DFT results

r2SCAN meta-GGA gives marcasite LiO2 (Pnnm, No. 58) a volume of 8.9 A^3/atom. In experiments on LiO2 (Pnnm), the volume is 9.61 Å³/atom (diffraction).
r2SCAN+rVV10 gives monoclinic MnSbSe4 (C2/m, No. 12) a volume of 23.9 A^3/atom.
DFT-LDA predicts that Hf6NiPt (Pm-3) has a volume of 18.1 A^3/atom.
r2SCAN meta-GGA predicts that trigonal BaAl2Si2O8 (P-3, No. 147) has a volume of 14.6 A^3/atom. In experiments on BaAl2Si2O8 (P21/c), the volume is 14.31 Å³/atom (diffraction).
r2SCAN meta-GGA predicts that monoclinic MgPd2Pt4 (C2/m, No. 12) has a volume of 15.2 A^3/atom.
HSE06 hybrid DFT gives orthorhombic CoB (Pnma, No. 62) a volume of 7.4 A^3/atom. Measurements on it find a volume of 7.86 Å³/atom (diffraction).
HSE06 hybrid DFT gives tetragonal Y4Rh2Co2BC (I4/mmm, No. 139) ([001] axis strained uniaxially by -1%) (remark: doubtful) a volume of 17.9 A^3/atom.
r2SCAN+rVV10 gives trigonal Rb2KRhCl6 (P-3m1, No. 164) a volume of 31.4 A^3/atom.
r2SCAN meta-GGA predicts that orthorhombic Ag2TiSe3 (Imm2, No. 44) has a volume of 26.0 A^3/atom.
r2SCAN+rVV10 gives Sr2Pd2SbAs (C2/m) a volume of 25.2 A^3/atom.
PET-OMat-S+D3(BJ) (machine-learned potential) gives monoclinic P2TeSeS (C2/m, No. 12) a volume of 22.3 A^3/atom.
DFT-LDA predicts that hexagonal WC (P-6m2, No. 187) (ε_biax = +0.75% in the (11-20) plane) has a volume of 10.2 A^3/atom. When unstrained WC (P-6m2) is measured, the volume is 10.32 Å³/atom (diffraction).
r2SCAN+rVV10 predicts that orthorhombic NbPdS3 (Pmc21, No. 26) has a volume of 19.0 A^3/atom.
r2SCAN meta-GGA predicts that Zn3V2N5 (Cmc21) has a volume of 11.5 A^3/atom.
r2SCAN meta-GGA predicts that orthorhombic Ba4Ag4Si2Te9 (Pbam, No. 55) has a volume of 32.5 A^3/atom.
r2SCAN+rVV10 gives monoclinic Rb3AsCl6 (P21/c, No. 14) a volume of 31.4 A^3/atom.
DFT-LDA gives hexagonal CsAcS2 (P63/mmc, No. 194) a volume of 32.6 A^3/atom.
HSE06 hybrid DFT gives NdBi2O4Cl (P4/mmm) a volume of 17.5 A^3/atom. Measurements on NdBi2O4Cl (P4/mmm) find a volume of 17.16 Å³/atom (diffraction).
PET-OMat-S (machine-learned potential) gives orthorhombic Sn4Se3Te (Cmmm, No. 65) a volume of 29.0 A^3/atom.
r2SCAN meta-GGA gives monoclinic Y8CoGa2 (C2/m, No. 12) a volume of 26.7 A^3/atom.
r2SCAN+rVV10 gives Cs2Li2SiS4 (P-1) a volume of 25.9 A^3/atom.
r2SCAN meta-GGA predicts that Ca2CoGa6 (P-3m1) has a volume of 18.2 A^3/atom.
optB88-vdW predicts that rhombohedral LaBr2 (R3m, No. 160) (ε_biax = +1.2% in the (0001) plane) has a volume of 34.1 A^3/atom. Experiment gives unstrained LaBr2 (P63/mmc) a volume of 33.71 Å³/atom (diffraction).
PET-OMat-S+D3(BJ) (machine-learned potential) gives trigonal ZrVI6 (P-31m, No. 162) (remark: not the ground state) a volume of 35.8 A^3/atom.
DFT (PBEsol) predicts that Gd2S3-type Y2O3 has a volume of 12.5 A^3/atom. In experiments on Y2O3 (Ia-3), the volume is 14.90 Å³/atom (295 K, diffraction).
r2SCAN+U+rVV10 gives tetragonal CrV3O10 (P-4m2, No. 115) a volume of 12.2 A^3/atom.
r2SCAN meta-GGA gives BaMg2H6 (P4/mmm) a volume of 13.8 A^3/atom.
MACE-MPA-0 (machine-learned potential) predicts that orthorhombic Ga3NAs2 (Pmm2, No. 25) has a volume of 19.3 A^3/atom.
rMS-RPBEl predicts that cubic AgNi4Sn (F-43m, No. 216) has a volume of 13.1 A^3/atom.
r2SCAN+rVV10 predicts that Rb2Ac2PaSe6 (C2/m) has a volume of 37.3 A^3/atom.
r2SCAN meta-GGA gives orthorhombic Sc12FeAl3 (Cmmm, No. 65) a volume of 21.6 A^3/atom.
r2SCAN meta-GGA gives YLu2TaO7 (Cmcm) (+0.75% biaxial strain in the (001) plane) a volume of 13.0 A^3/atom.